monoclinic Cu4BeZnGe2Se6Te2 (Pm), (001) in-plane biaxial strain of +0.8% by r2SCAN meta-GGA -> average volume per atom 22.6 Å3/atom
triclinic Li2BiIO5 (P-1) by r2SCAN meta-GGA -> crystallographic density Dx 5.91 g/cm3, energy above the convex hull of competing phases 67 meV atom⁻¹, E_coh 3.59 eV per atom
orthorhombic BaZn2Si2O7 (Cmcm), point defect H_{i}, under the most favorable growth conditions for the defect by r2SCAN with HSE06 band edges -> defect formation energy at mid-gap 0.67 eV
tetragonal Cd2TeSe (I-42d), point defect Li_{Cd}, under the most favorable growth conditions for the defect by r2SCAN+rVV10 with HSE06 band edges -> defect formation energy at mid-gap 0.44 eV
tetragonal Ag6GeO4(SO4) (I41/amd), (100) face by r2SCAN meta-GGA -> surface formation energy 0.53 J m⁻²
monoclinic SrVP2O8 (C2/m) by DFT (PBEsol) -> cell parameter a 7.991 Å, lattice constant b 5.196 Å, c lattice constant 7.301 Å
BeO (P42/mnm), interstitial O, in the growth that favours it most by r2SCAN with HSE06 band edges -> ΔEf(q = +3) with the Fermi energy at the VBM 3.84 eV, ΔEf(q = +2) with the Fermi energy at the VBM 3.45 eV, ΔEf(q = +1) with the Fermi energy at the VBM 3.22 eV, ΔEf(q = 0) with the Fermi energy at the VBM 4.31 eV, ΔEf(q = -1) with the Fermi energy at the VBM 8.91 eV, ΔEf(q = -2) with the Fermi energy at the VBM 13.55 eV
trigonal InAl2P2Sb (11-20) (P3m1), film 8.1 angstroms in thickness by HSE12 (remark: doubtful: this k-mesh is coarse for a metal) -> VBM depth below vacuum 5.39 eV
InGaAl2N4 (I-4), neutral Ga vacancy, 32-atom cell by DFT (PBEsol) (remark: doubtful: the cell, or its vacuum, may be too small for this result) -> total spin moment ms of the cell 0.999 μB, largest local magnetic moment (spin contribution) 0.161 μB
monoclinic Ba2GeSe4 (P21/m) by r2SCAN meta-GGA -> hole conductivity effective mass (directional harmonic mean) 0.488 mₑ
monoclinic TlCuIF2 (P21/m) by r2SCAN meta-GGA -> formation energy relative to the convex hull 61 meV atom⁻¹, E_coh 3.15 eV per atom, crystallographic density Dx 6.60 g/cm3, ΔHf (incl. SOC) -1.311 eV per atom
cubic manganese telluride (F-43m) by HSE06 hybrid DFT -> computed minimum vertical gap between the valence and conduction bands 2.79 eV; vs experiment: MnTe (zincblende, F-43m): band gap 3.2 eV (film, metastable, MBE-grown)
trigonal WMo2Se6 (P3m1) by r2SCAN+rVV10 -> E_f -0.70 eV per atom
tetragonal CePu4O10 (I4/mmm) by HSE06 hybrid DFT -> computed energy gap 2.62 eV
LaRh4In (F-43m) by r2SCAN meta-GGA -> E_f -0.45 eV per atom
orthorhombic La4O4Se3 (Amm2) by r2SCAN meta-GGA (remark: signs depend on the cell's orientation) -> SHG coefficient d31 -47.4 pm/V, SHG coefficient d33 -2.32 pm/V, SHG coefficient d32 0.47 pm/V
Ca2CoWO6 (R3) by r2SCAN+U and HSE06 (remark: signs depend on the cell's orientation) -> e11 component of the piezoelectric stress tensor -0.03 C/m2, e14 component of the piezoelectric stress tensor -0.04 C/m2, e15 component of the piezoelectric stress tensor 0.42 C/m2, e22 component of the piezoelectric stress tensor 0.05 C/m2, e31 component of the piezoelectric stress tensor 0.45 C/m2, e33 component of the piezoelectric stress tensor 4.63 C/m2
rhombohedral K4NaF6 (R-3c) by HSE06 hybrid DFT -> computed energy gap 0.00 eV
cubic lithium hydride (Fm-3m) by r2SCAN+rVV10 -> static k value 13.2; vs experiment: static permittivity 12.9
LiTl2CuSe2 (Ibam) by r2SCAN+rVV10 shifted to the HSE06 gap -> refractive index along the a axis at 589 nm 4.42, refractive index nb at 589 nm 3.92, refractive index along the c axis at 589 nm 4.18
rhombohedral ScPuO4 (R-3m) by r2SCAN+U -> Pu local moment 2.86 μB
glassy Ge28Sb36Se36 (at.%) by r2SCAN+rVV10 (remark: a learned potential made the glass; this method failed its lab check; its conductivities tend to be low) -> Allen-Feldman thermal conductivity at 100 K 0.150 W m-1 K-1, Allen-Feldman thermal conductivity at 150 K 0.157 W m-1 K-1, Allen-Feldman thermal conductivity at 200 K 0.160 W m-1 K-1, Allen-Feldman thermal conductivity at 250 K 0.162 W m-1 K-1, Allen-Feldman thermal conductivity at 400 K 0.164 W m-1 K-1, Allen-Feldman thermal conductivity at 500 K 0.164 W m-1 K-1
monoclinic SrB2S4 (P21/c), temperature: 300 K by r2SCAN meta-GGA -> lattice contribution to the thermal conductivity along a within one grain of size 100 nm 1.3 W m-1 K-1, κL ∥ b (within one 100 nm grain) 1.8 W m-1 K-1, phonon thermal conductivity in the c direction inside one 100 nm grain 2.2 W m-1 K-1
stannite Cu2HgGeS4 (I-42m) by r2SCAN meta-GGA -> combined compliance S11 + S12 (0 K) 12.1 1/TPa, 0 K compliance matrix element S13 -8.03 1/TPa, 0 K compliance matrix element S33 21.3 1/TPa
PbO (Pmn21) by r2SCAN+rVV10 shifted to the HSE06 gap -> direct optical absorption onset E_onset at 1 μm⁻¹ 2.87 eV, computed onset–gap separation (E_onset − E_gap) 0.29 eV, direct optical absorption onset E_onset at 10 μm⁻¹ 3.21 eV, coefficient of direct absorption for 589 nm light 0.00 per μm, maximum theoretical PV efficiency for a 0.5-micrometer-thick absorber (direct absorption only) 5.5 %
tetragonal YNbSi (I4/mmm) by optPBE-vdW -> mean density of states in a window of roughly ±0.2 eV centred on EF 1.135 states/eV per atom
orthorhombic hexachloroethane (Pnma) by r2SCAN+rVV10 -> formation energy relative to the convex hull 0.0 meV atom⁻¹, E_coh 3.21 eV per atom, crystallographic density Dx 2.26 g/cm3
spinel CdSc2Se4 (110), a half layer of Sc termination above Se, from the bulk band edges by HSE06 hybrid DFT -> VBM depth below vacuum 5.48 eV
ZrSSe/HfS2 van der Waals heterostructure by r2SCAN+rVV10 with HSE06 band edges -> conduction band offset ΔEc (positive if lower in HfS2) -0.077 eV
hexagonal Y3Rh9Sn3B2 (P-62m) by r2SCAN meta-GGA -> resistivity–mean free path product along the worst axis 43.0 ×10⁻¹⁶ Ω m²
monoclinic CuN4H12I4 (C2/m) by HSE06 hybrid DFT -> computed energy gap 2.47 eV
orthorhombic Hg2SnI2 (Cmmm), 119Sn Mössbauer resonance by r2SCAN+rVV10 -> isomer shift (IS) at the Sn site relative to CaSnO3 or SnO2 3.37 mm/s, QS(Sn) 1.62 mm/s, zz component of the Sn electric-field-gradient tensor in its principal axis system -19.5 ×10²¹ V/m², EFG asymmetry (Sn) 0.03